Computed values

DFT-r2SCAN predicts that Ti2Fe3P [P63/mmc] has a largest local moment of 2.26 μB, a saturation magnetization of 0.70 T, a magnitude of the spin polarisation P at the Fermi energy of 6 % and an E(lowest non-FM order) − E(FM) of -169 meV per magnetic atom.

DFT-PBEsol gives the (110) surface of NiCuAl2 [P4/mmm] (8.2 Å film) a mean nearest-neighbor separation of 2.462 Å, a separation of the film's two opposite outermost atomic planes of 6.319 Å and a shortest interatomic contact of 2.384 Å.

r2SCAN+rVV10 predicts that Tl2Te3Br [Cmcm, #63] has an energy width ΔE of the transparent range above the lowest plasmon resonance of 0.00 eV, a spectral width of the hyperbolic region of 2.40 eV, a chroma of 26, a CIE L* of 85, an a* (+ red, − green) of -7 and a yellowness (b*) of 25.

DFT-r2SCAN gives TlMg2TaO6 [R3] a conduction-band effective mass of 0.51 m_e.

phonons alone in r2SCAN, at 300 K predicts that A15 Ta3Sb has an electron mean free path λ at room temperature (r2SCAN) of 5.8 nm.

DFT-PBE gives a (100) film of Au3In (thickness t ≈ 7 Å) an electronic DOS in a window of about ±0.2 eV centered on the Fermi energy of 0.432 states/eV per atom.

r2SCAN+rVV10 predicts that Cs3Sb7 [R-3, #148] has a V/N of 44.0 Å³/atom.

DFT-r2SCAN predicts that zinc-blende ZnO has a V/N of 11.8 Å³/atom. As measured, ZnO (P63mc) has a volume of 11.90 Å³/atom (298 K, diffraction).

DFT-PBE gives Pb3OF4 [C2, #5] a crystallographic density D_x of 7.15 g cm⁻³, an energy above the lowest-energy combination of other phases of 30 meV/atom and a crystal binding energy relative to isolated atoms of 4.10 eV/atom.

r2SCAN+D3(BJ) predicts that a sheet of ordered In0.5Ga0.5S [R3m, #160] (2-layer-thick film) has a cleaving energy of 0.28 J/m2.

DFT (LDA) predicts that ordered Ta0.5Nb0.5C [P-6m2, #187] has a computed band gap of 0.00 eV.

r2SCAN, of the electrons alone, at long wavelengths predicts that Rb2CaCl4 [I4/mmm, #139] has a Δn of 0.000 and a refr. index of 1.549.